Formula; Symmetry; Case; experiment; Functional; Remark; Result
KCrPO4; C2/c; -; -; DFT (PBEsol); -; crystal density 3.19 g/cm3
GaSn3F9; R-3; -; -; r2SCAN+rVV10; -; formation energy -2.58 eV atom⁻¹
Ir2Sb; Fm-3m; -; -; r2SCAN meta-GGA; -; "elastic tensor component C44 64.91 GPa; free-carrier plasma energy averaged over all directions 6.935 eV; ⟨ρλ⟩ (orientational average) 10.60 10⁻¹⁶ Ω m²; Hill-averaged Poisson ratio 0.353; polycrystalline longitudinal elastic wave velocity vl 4.506 km/s; isotropic aggregate VS 2.147 km/s"
Mg15Os6As2H36; Imm2; lithium at the magnesium position (Li_Mg); -; the study of a defect (r2SCAN, against HSE06's band edges, with one trapped carrier's self-interaction removed); -; defect formation energy at mid-gap under the most favorable growth conditions 0.78 eV
InGaTe2; -; two-dimensional structure; -; HSE06@PBE; -; EA 3.47 eV
KMn4BiAs2; P4mm; -; -; r2SCAN+rVV10; -; "crystal density 5.55 g/cm3; decomposition energy (negative if stable) 14 meV atom⁻¹; cohesive energy (E_coh) 3.34 eV atom⁻¹"
LuPdPb; P-62m; pH: 5.5; -; a Pourbaix diagram (r2SCAN, with tabulated energies of ions and oxides); -; "ΔG_pbx (pH 5.5, 0.7 V) 2.51 eV atom⁻¹; fraction of non-O, non-H atoms dissolved or released as gas at pH 5.5 and 0.7 V 67 %; volume of oxygen-bearing solid decomposition products relative to the original volume at 0.7 V and pH 5.5 0.0"
CsNiF4; I41/a; -; -; r2SCAN+U; -; calculated direct gap Eg^dir 3.00 eV
3C-silicon carbide; F-43m; +2.4% uniaxial deformation along [110], cell otherwise fixed; unstrained SiC (3C, F-43m): hole mass 0.45 m_e; DFT (PBEsol); -; "direction-averaged hole mass mh (harmonic mean) 0.487 m₀; strain energy per atom 8.387 meV atom⁻¹; uniaxial stress σ (positive in tension) 11.36 GPa"
KSbS2; C2/c; -; band gap 1.67 eV (polycrystal, 300 K, database entry flagged as not calculated); HSE06 hybrid DFT; -; calculated direct gap Eg^dir 2.25 eV
YScCuZn; P4/nmm; -; -; DFT (PBEsol); -; "crystal density 5.73 g/cm3; DOS at the Fermi level 0.90 per eV per atom"
Mn3Co3AsP2; P-62m; -; -; r2SCAN meta-GGA; -; net magnetic moment μ 1.07 Bohr magnetons per atom
NaLiO; F-43m; -; -; DFT (PBEsol); -; volume per atom 11.4 Å^3/atom
HfSnGe2O8; Cmm2; +2.4% (010) biaxial strain; -; DFT-LDA; -; direction-averaged hole mass mh (harmonic mean) 1.686 m₀
ZrTiN2; R-3m; -; -; DFT (PBE); -; "a-axis lattice constant 3.135 Å; cell length c 30.64 Å"
W4Ti; R-3m; -; -; DFT (PBEsol); -; K0 277 GPa
orthorhombic calcium chloride; Pnnm; (001) facet, 8.2 Å slab; -; DFT (PBEsol); -; surface energy per unit area 0.39 J/m2
Bi2SnO5; Cmc21; -; -; r2SCAN meta-GGA; -; formation energy -1.41 eV atom⁻¹
HfGeF8; P42/m; -; -; HSE06 hybrid DFT; -; calculated band gap Eg 8.68 eV
AgPb3; Pm-3m; -; -; DFT (PBEsol); -; "isotropic aggregate VS 1.004 km/s; Debye temperature from elastic wave velocities 113.5 K"
molybdenum phosphide; P-6m2; +3% (10-10) biaxial strain; -; DFT (PBE); -; "N(E) within ~0.2 eV of EF 0.420 states/eV per atom; ⟨vF⟩ 5.854 10⁵ m/s; free-carrier plasma energy averaged over all directions 5.237 eV; ⟨ρλ⟩ (orientational average) 11.49 10⁻¹⁶ Ω m²; strain energy per atom 34.32 meV atom⁻¹; direction-averaged in-plane stress σip (positive for tension) 12.30 GPa"
In2S; P-3m1; -; -; r2SCAN+rVV10; -; net magnetic moment μ 0.00 Bohr magnetons per atom
arsenic triselenide; R-3m; two-dimensional structure, layer count 3; -; PBE+D3(BJ); -; cleavage energy Ecl 0.42 J/m2
bismuth sulfoiodide; Pnma; -; volume 29.62 Å³/atom (diffraction); r2SCAN+rVV10; -; volume per atom 34.2 Å^3/atom
NaAg2; Fd-3m; -; volume 20.72 Å³/atom (diffraction); DFT-LDA; -; volume per atom 19.2 Å^3/atom
Mg3CdO4; Pm-3m; -; -; DFT (PBEsol); -; K0 155 GPa
Li4AsVO6; C2; -; -; DFT (PBE); -; calculated band gap Eg 0.85 eV
Cs2La3YCl14; Cmcm; -; -; HSE06 hybrid DFT; -; calculated direct gap Eg^dir 5.45 eV
TiTaAl2; P4/mmm; -; -; PET-OMAD-S (machine-learned potential); -; lowest zone-centre optic mode frequency (negative when imaginary) 134.9 cm-1
CsRh3PbSe2; R-3m; -; -; r2SCAN meta-GGA; -; "crystal density 6.90 g/cm3; cohesive energy (E_coh) 3.95 eV atom⁻¹; DOS at the Fermi level 0.69 per eV per atom"
alpha-copper gallium oxide; -; at 2.5 GPa; CuGaO2 (rhombohedral delafossite, R-3m) at ambient pressure: highest zone-centre phonon 729 cm⁻¹ (Raman spectroscopy); vdW-DF-cx; without LO-TO splitting; maximum zone-center phonon frequency (no LO-TO splitting) 707 cm-1
copper scandium oxide; R-3m; temperature: 300, grain: 20; -; Boltzmann equation in PET-MAD, on a structure that the potential relaxed and DFT didn't; -; "off-diagonal share of the lattice thermal conductivity at 300 K in an MLIP-based BTE calculation 1 %; four-phonon scattering fraction for heat-carrying phonons at 300 K (BTE, MLIP) 14 %; phonon MFP at 50% of cumulative κL at 300 K from the Boltzmann transport equation with an MLIP 60.1 nm; average lattice thermal conductivity at 300 K for a grain size of 20 nm (BTE, machine-learning potential) 7.84 W m-1 K-1"